Calculated properties

Ca3SiN (Pm-3m) / r²SCAN / atomic volume 21.9 Å³ per atom
FeSn2 (Fddd) / GGA-PBEsol / atomic volume 18.3 Å³ per atom; vs experiment: FeSn2 (I4/mcm): volume 18.97 Å³/atom (diffraction)
BaPtAg2In4 (R-3m) / r²SCAN / atomic volume 24.7 Å³ per atom
RbK2H3 (No. 71) / r²SCAN / atomic volume 24.1 Å³ per atom